First-principles data

[PBEsol] TaRu4Al3 (P4/mmm): volume = 13.8 Å³ per atom
[r2SCAN] C36 Fe2Zr (P63/mmc): volume = 15.0 Å³ per atom; vs experimental value: Fe2Zr (Fd-3m): volume 14.83 Å³/atom (diffraction)
[r²SCAN+D3(BJ)-ATM] YGe3 (Cmcm): volume = 20.4 Å³ per atom
[PBEsol] ZnLiNaO2 (P3m1), -3.6% strain applied along the [0001] axis: volume = 10.6 Å³ per atom
[BLYP] InRuSc2 (P4/mmm): volume = 20.6 Å³ per atom; vs experimental value: volume 19.23 Å³/atom (293 K, diffraction)
[r2SCAN] ScNaKF5 (C2/c): volume = 16.4 Å³ per atom
[LDA] GeTe (Pmn21) (remark: doubtful): volume = 25.6 Å³ per atom; vs experimental value: GeTe (Fm-3m): volume 27.16 Å³/atom (diffraction)
[r²SCAN+rVV10] In4LaRbI8 (I-4): volume = 39.2 Å³ per atom
[r2SCAN] Al2Pt9Hf (P4/mmm): volume = 15.2 Å³ per atom
[PET-OMat-S (machine-learned potential)] Sr4Ni3P (Pmm2): volume = 26.0 Å³ per atom
[r2SCAN] AuCoSr2P (P4/mmm): volume = 27.2 Å³ per atom
[r2SCAN] Zr2Ni17 (R-3m): volume = 11.7 Å³ per atom